First-principles data

PtPdHgIn (Pmmm), at 8 GPa by SCAN+rVV10 => calculated band gap Eg 0.0 eV
LiZrSe2 (P-3m1), -0.75% uniaxial strain along [0001] by HSEsol => min. optical phonon freq. at Γ (imag. as negative) 151.0 cm-1
Au2AgGa2 (P-3m1) by PET-OMat-S (machine-learned potential) => min. optical phonon freq. at Γ (imag. as negative) 40.51 cm-1
Ti6Co2N (P2_1/c) by r2SCAN => mean net atomic charge of Ti from Bader analysis 1.10 e, mean net atomic charge of Co from Bader analysis -2.35 e, mean net atomic charge of N from Bader analysis -1.91 e
Y3Ga12Al (P4/mmm) by r2SCAN => yttrium 4d density of states at the Fermi energy per eV per yttrium atom 0.38, gallium 4s density of states at the Fermi energy per eV per gallium atom 0.092, gallium 4p density of states at the Fermi energy per eV per gallium atom 0.22, aluminum 3p density of states at the Fermi energy per eV per aluminum atom 0.13
orthorhombic perovskite KCdF3, electron carriers by HSE06 with spin–orbit coupling => peak thermoelectric power factor per relaxation time at 600 K 8.2 ×10¹⁰ W/(m K² s), peak thermoelectric power factor per relaxation time at 900 K 15 ×10¹⁰ W/(m K² s)
ScZr2 (Cmcm) by r2SCAN => Tc with μ* = 0.10 1.0 K, Tc with μ* = 0.16 0.18 K
TaFeIrPt (Pmmm) by r2SCAN => plasma frequency 4.29 eV, √⟨v_F²⟩ 5.59 ×10⁵ m/s, product of resistivity and mean free path 16.2 ×10⁻¹⁶ Ω m², lowest Drude plasma frequency 4.15 eV, maximum plasma frequency 4.47 eV, ρλ product along the best axis 14.6 ×10⁻¹⁶ Ω m²
Cs2In3Cl5 (C2/m) by r2SCAN+rVV10 shifted to the HSE06 gap => calculated excess of the optical onset over the energy gap 0.33 eV, linear absorption coefficient (direct transitions, 589 nm) 0.00 per μm, maximum theoretical PV efficiency for a 0.5-micrometer-thick absorber (direct absorption only) 13.4 %
P2Te2O9 (Cc), (0 1 0) surface plane, terminated by O over Te by r2SCAN => specific surface energy 0.8 J m-2
CaPd4CuSn2 (R-3m), Mössbauer signal from 119Sn nuclei by r2SCAN => isomer shift at Sn nuclei (CaSnO3 or SnO2 standard) 1.60 mm/s, nuclear quadrupole splitting of Sn -0.83 mm/s, Vzz at the Sn nucleus 9.99 ×10²¹ V/m², quadrupole asymmetry parameter for tin 0.00
Hf4GaGe (I422) by PBEsol with spin–orbit coupling => high-energy cut-off of the phonon spectrum 31 meV
Sr3Rh4Sb4 (Immm), Mössbauer signal from 121Sb nuclei by r2SCAN => mean IS (vs. InSb) 1.46 mm/s
Be3Zn5S7Se (P3m1) by r2SCAN => theoretical density 3.784 g/cm^3, mean nearest-neighbor separation 2.220 Å, cell length a 3.698 Å, c-axis lattice parameter 24.36 Å, average distance from the Be site to its 4 nearest neighbors 2.195 Å
PtTe (Cmcm) by HSE06 => atomic volume 22 Å3/atom; vs observed: PtTe (P63/mmc): volume 19.93 Å³/atom (diffraction)
glassy Se30Ge26Te23Sb21 by r2SCAN+rVV10 (remark: a learned potential made the glass) => density (d) 5.307 g/cm^3, tensile modulus 24.906 GPa, ⟨CN⟩ 2.823, average bond length 2.653 Å, ΔEf -0.062 eV/atom
MnPd6Cu5 (Cmmm) by r2SCAN => plasma frequency 5.03 eV, √⟨v_F²⟩ 7.31 ×10⁵ m/s, product of resistivity and mean free path 14.6 ×10⁻¹⁶ Ω m², lowest Drude plasma frequency 4.93 eV, maximum plasma frequency 5.13 eV, ρλ product along the best axis 13.9 ×10⁻¹⁶ Ω m²
V6CP2 (C2/m) by r2SCAN => single-crystal elastic constant C44 142 GPa, single-crystal elastic constant C55 135 GPa, single-crystal elastic constant C66 158 GPa, single-crystal elastic constant C15 -4.2 GPa, single-crystal elastic constant C25 12.8 GPa, single-crystal elastic constant C35 -6.4 GPa
Ba4GeTe2 (I-42d), (312) surface by r2SCAN+rVV10 => specific surface energy 0.6 J m-2
CuAl5Te8 (C2), at 600 K by r2SCAN+rVV10 => lattice thermal conductivity (κl) along [100] 2.5 W/m·K, LTC along the b-axis 2.6 W/m·K, lattice thermal conductivity along the c axis 2.6 W/m·K
C14 MgCo2 by r2SCAN (remark: metallic, and in good metals electrons carry most of the heat) => Pugh's ratio B/G 2.25, speed of longitudinal sound waves 5.73 km s⁻¹, speed of sound (transverse waves) 3.03 km s⁻¹, Debye velocity 3.38 km s⁻¹, Debye temperature 426 K, amorphous limit of the lattice thermal conductivity 1.2 W/m·K
LiAgCuBr4 (Imma) by r2SCAN+U+rVV10 => magnetic moment 0.0 Bohr magnetons per atom
YMgSb2 (P4/nmm) by r2SCAN+rVV10 => single-crystal elastic constant C11 105 GPa, single-crystal elastic constant C12 42.6 GPa, single-crystal elastic constant C13 33.3 GPa, single-crystal elastic constant C33 106 GPa, single-crystal elastic constant C44 29.6 GPa, single-crystal elastic constant C66 45.7 GPa
BiRhBr6 (C2) by r2SCAN+rVV10 => in-plane electron effective mass 2.4 mₑ, electron density-of-states effective mass 2.0 mₑ, effective density of states in the conduction band at 300 K 7.1e+19 cm^-3, energy difference between the first and second conduction bands 0.23 eV, mh* 2.4 mₑ, effective hole mass in the layer plane 2.5 mₑ